DFT results

ZnF2 (Pbcn); first-order quasi-harmonic phonons in HSE06 (with r2SCAN's k-mesh correction); volume at 300 K with vibrations by HSE06 11.75 Å³ per atom; share of the positive part of the expansion at 300 K that modes with a negative Grüneisen parameter cancel, by HSE06 0.00 % [measured: ZnF2 (P42/mnm): volume 11.56 Å³/atom (293 K, diffraction)]